Simulation summary

MnLa₂O₂Se₂ (No. 36)
functional: r²SCAN shifted to the HSE06 gap
long-wavelength limit of the optical refractive index n_∞: 2.42
electronic part of the relative permittivity (ε_el): 5.84
n at 589 nm: 2.57
birefringence in the long-wavelength limit: 0.113
Δn(589 nm): 0.169
direct absorption onset at α = 1 μm⁻¹: 2.89 eV

NpRb₂CsBr₆ (No. 14)
functional: r²SCAN+U
VBM-referenced center of mass of the occupied Np 5f partial DOS: -0.31 eV
4p orbital population per Br atom (occupied states): 5.6
VBM-referenced center of mass of the occupied Br 4p partial DOS: -2.31 eV

CrTi2Te6 (C2/m)
functional: r²SCAN+rVV10
elastic constant C46: 9.0 GPa

SrPdZnGe2 (I-4m2)
functional: r2SCAN
interband ε_2 at 3 eV: 16
interband ε_2 at 5 eV: 6.9

Ba3SSe2 (C2/c), Sb substituting for S, 1 in 6
functional: r2SCAN
net μ_spin per cell: 1 Bohr magnetons

C7H8IN (P212121)
functional: r²SCAN+rVV10 shifted to the HSE06 gap
long-wavelength limit of the optical refractive index n_∞: 1.84
electronic part of the relative permittivity (ε_el): 3.38
n at 589 nm: 1.89
birefringence in the long-wavelength limit: 0.109
Δn(589 nm): 0.125
reciprocal dispersive power: 21

iron(II,III) oxide (No. 40)
functional: r²SCAN+U
mean atomic volume: 10.9 Å³/atom
observed: Fe3O4 (Fd-3m): volume = 10.57 Å³/atom (diffraction)

La₆SbO₁₂ (No. 148)
functional: r2SCAN
first moment of the normalized phonon density of states: 264 cm^-1
Debye temp. (from avg. phonon frequency): 507 K
widest phononic band gap: 26 cm^-1
zero-point vibrational energy: 49.1 meV atom⁻¹
c_v at 298 K: 0.353 kJ/(kg K)

AuSr₂P (No. 225)
functional: HSE06
calculated smallest direct gap: 1.34 eV

SiO₂(amorphous)/HfO₂(largely crystalline) with a layer of 75% Ra–25% Dy mixed oxide
functional: r2SCAN
remark: a learned potential made the glass
shift in threshold voltage: -1.025 V
additional thickness: 3.452 Å
excess energy per cation over the crystalline oxide: -0.959 eV

InSe3 (P1)
functional: r²SCAN+rVV10
G: 9.4 GPa
Young's modulus (Y): 24.4 GPa
negative ratio of transverse to axial strain: 0.30
density: 5.05 g cm⁻³
hydrostatic bulk modulus: 19.9 GPa
universal elastic anisotropy index: 3.4

film of trigonal La₂O₃ (011̄1) on Nd₂O₃ (011̄1)
functional: r²SCAN+rVV10 with HSE06 band edges
remark: 4f levels left out
valence band offset E_v(film) − E_v(substrate): -0.206 eV
conduction band offset E_c(film) − E_c(substrate): -0.205 eV

FeK₂Cl₄ (No. 4)
functional: r²SCAN+U+rVV10 shifted to the HSE06 gap
direct absorption onset at α = 1 μm⁻¹: 4.02 eV
calculated optical absorption onset relative to E_g: 0.32 eV
direct absorption onset at α = 10 μm⁻¹: 5.63 eV
direct optical absorption coefficient α at λ = 589 nm: 0.00 per μm
maximum theoretical PV efficiency for a 0.5-micrometer-thick absorber (direct absorption only): 0.1 %

AuLa₂As₂O (No. 12)
functional: HSE06+SOC
thermoelectric power of the undoped crystal at 300 K with density-of-states scattering: -9 μV/K
thermoelectric power of the undoped crystal at 600 K with density-of-states scattering: 88 μV/K
thermoelectric power of the undoped crystal at 900 K with density-of-states scattering: 112 μV/K

Ti5Ir (Cmmm)
functional: HISS
remark: without LO-TO splitting
maximum zone-center phonon frequency (no LO-TO splitting): 280 cm^-1

In₂CuRh₄Ni (No. 123)
functional: r²SCAN+SOC
spin-only saturation magnetization μ₀M_s: 0.25 T

TiZr₂GeO₈ (No. 35), point defect Ge_Zr× (site 1 of 2), relative to the pure elements, supercell of 24 atoms
functional: vdW-DF3-opt1
ΔE_f: 6.03 eV

Zn₈Ca₃ (No. 71)
functional: r2SCAN
width of the hyperbolic region: 0.00 eV
mean imaginary dielectric constant ε₂ due to interband transitions at wavelengths of 800 to 2500 nm: 35

C₁₄H₁₈Cl₂CrN₂ (No. 2)
functional: r²SCAN+rVV10
Bader partial charge averaged over N sites: -1.36 e
Bader partial charge averaged over H sites: 0.06 e
Bader partial charge averaged over Cr sites: 1.35 e
Bader partial charge averaged over C sites: 0.13 e
Bader partial charge averaged over Cl sites: -0.72 e

PdPtSe2 (Pmmm)
functional: r2SCAN
ΔH_f: -0.37 eV atom⁻¹

InAg₆Ba₂ (No. 164)
functional: r2SCAN
V_zz at the Ba nucleus: -1.97 ×10²¹ V/m²
electric field gradient asymmetry η at the barium nucleus: 0.00
magnitude of the Ba quadrupole coupling constant: 11.2 MHz
highest-frequency Ba NQR line: 5.62 MHz
V_zz at the Ag nucleus: -4.95 ×10²¹ V/m²
electric field gradient asymmetry η at the silver nucleus: 0.87

CuPd₃Sc₄ (No. 123)
functional: r2SCAN
wavelength of the reflectance dip: 440 nm
dip reflectance: 22 %

ScSbSeTe2 (C2/m)
functional: LDA
electron effective mass: 0.68 m0

SnLa₃Te₂ (No. 15)
functional: r²SCAN+rVV10
PDOS(E_F) of lanthanum 5d orbitals per eV per atom of La: 0.52
PDOS(E_F) of lanthanum 4f orbitals per eV per atom of La: 0.094
PDOS(E_F) of tin 5s orbitals per eV per atom of Sn: 0.003
PDOS(E_F) of tin 5p orbitals per eV per atom of Sn: 0.16
PDOS(E_F) of tellurium 5s orbitals per eV per atom of Te: 0.002
PDOS(E_F) of tellurium 5p orbitals per eV per atom of Te: 0.051

Cs₃PuO₄(OH)₂·3H₂O (No. 15)
functional: r2SCAN
G: 11.4 GPa
Young's modulus (Y): 29.8 GPa
negative ratio of transverse to axial strain: 0.31
density: 4.58 g cm⁻³
hydrostatic bulk modulus: 25.1 GPa
universal elastic anisotropy index: 0.55

SnLaRbS₄ (No. 11)
functional: r²SCAN+rVV10
remark: has imaginary modes
min. phonon freq. (imag. as negative): -73 cm^-1
phonon cutoff frequency: 402 cm^-1
frequency of the uppermost LO branch as q → 0: 402 cm^-1

ZrMn3B2 (P6/mmm)
functional: r2SCAN
magnetization: 0.98 T
spin polarization P at the Fermi energy: -35 %

AlGa₂Hf₆ (No. 189)
functional: r2SCAN
Re(ε) at 633 nm: 3.2
ε_2 at 633 nm: 20

Y3Si5 on Si(111), with segregated Se
functional: r2SCAN
interface energy per unit area: 0.18 J/m2

ZrPt₃TeSe₇ (No. 156)
functional: MS1
remark: doubtful: it includes the strain energy of another functional's geometry
ΔH_f: -0.64 eV atom⁻¹

Ni₂Si (100)/CaF₂ (111)
functional: r²SCAN+rVV10 with HSE06 band edges
remark: this method failed a lab check: a barrier's change between two metals on one substrate
Schottky barrier Φ_n: 3.09 eV
Schottky barrier Φ_p: 6.40 eV

PbFCl-type strontium fluorochloride
functional: HSE06
calculated smallest direct gap: 7.34 eV
calculated energy gap including spin-orbit interaction: 7.29 eV